## ScTi2W3C6 [R3m], spin-orbit: if heavy
Eliashberg theory (on r2SCAN's linear response, with PBEsol's spin-orbit correction) results
superconducting temperature by isotropic Eliashberg theory: 5.1 K
superconducting temperature by anisotropic Eliashberg theory in r2SCAN, with any correction for spin-orbit coupling: 6.2 K
electron-phonon coupling λ: 0.69
logarithmic mean energy of the phonons that couple in r2SCAN, with any correction for spin-orbit coupling: 21.1 meV
Sommerfeld coefficient γ in r2SCAN, with any correction for spin-orbit coupling: 9.91 mJ/(mol K²)
London penetration depth without defects in r2SCAN, with any correction for spin-orbit coupling: 101 nm

## AlLa3 [Pm-3m, cubic]
isotropic Eliashberg theory in PBEsol results
superconducting temperature by isotropic Eliashberg theory: 10.4 K
experiment: superconducting temperature = 6.06 K (roughly, by heat capacity, on a single crystal)

## Pt2LaB2C [I4/mmm, tetragonal]
isotropic Eliashberg theory in r2SCAN results
superconducting temperature by isotropic Eliashberg theory: 9.7 K
experiment: superconducting temperature = 10.5 K

## Sc3TaOs4 [Im-3m], spin-orbit: if heavy
Eliashberg theory (on r2SCAN's linear response, with PBEsol's spin-orbit correction) results
superconducting temperature by isotropic Eliashberg theory: 0.0 K
superconducting temperature by anisotropic Eliashberg theory in r2SCAN, with any correction for spin-orbit coupling: 0.0 K
electron-phonon coupling λ: 0.35
logarithmic mean energy of the phonons that couple in r2SCAN, with any correction for spin-orbit coupling: 18.6 meV
Sommerfeld coefficient γ in r2SCAN, with any correction for spin-orbit coupling: 19.07 mJ/(mol K²)
product of λ and the phonons' mean square energy in r2SCAN, with any correction for spin-orbit coupling: 175 meV²

## Pt3Y2Ge5 [Cmc2_1, orthorhombic]
isotropic Eliashberg theory in r2SCAN results
superconducting temperature by isotropic Eliashberg theory: 0.6 K

## GaTmSi [I4_1md, tetragonal]
isotropic Eliashberg theory in r2SCAN results
superconducting temperature by isotropic Eliashberg theory: 0.0 K

## In4SbS3 [I4/mmm, tetragonal]
isotropic Eliashberg theory in PBEsol results
superconducting temperature by isotropic Eliashberg theory: 7.5 K